First-principles data

Crystal, Symmetry, Functional, Remark, E_f [eV/atom], expt.
CoPtZrSi2, F222, OFR2, doubtful: it includes the strain energy of another functional's geometry, -0.83, -
Fr6NiSi2O8, P-1, r²SCAN+U, -, -2.14, -
BaCdGaF7, C2/c, HSE06 hybrid DFT, -, -3.07, -
ZrNbAs2, P-6m2, HSE06 hybrid DFT, -, -0.94, -
Ta2MoMn, Pmma, r2SCAN meta-GGA, -, -0.12, -
Nb2Cr3B4, P21/c, r2SCAN meta-GGA, -, -0.58, -
CeI2F, P63/mmc, r²SCAN+rVV10, -, -2.62, -
melilite-type Ca2CoSi2O7, -, r²SCAN+U, -, -3.00, -
TiFeCoGe, F-43m, DFT-LDA, -, -0.59, -
Ta2Mo3Ni, R-3m, PET-OMat-S (machine-learned potential), -, -0.03, -
AgIn2Ga2, P4/mbm, r2SCAN meta-GGA, -, 0.08, -
Zr3CoNiAuAl3, P-6, r2SCAN meta-GGA, -, -0.66, -
orthorhombic PdS2, -, r²SCAN+rVV10, -, -0.34, "formation enthalpy = -81 kJ/mol (298 K, thermochemical tables)"
Ag8Mn7TeF48, P1, r²SCAN+U, -, -2.07, -
Ti2ZnGe3, Amm2, r²SCAN+SOC, -, -0.40, -
Cs2LiNd(BO3)2, Pbcm, r2SCAN meta-GGA, -, -2.70, -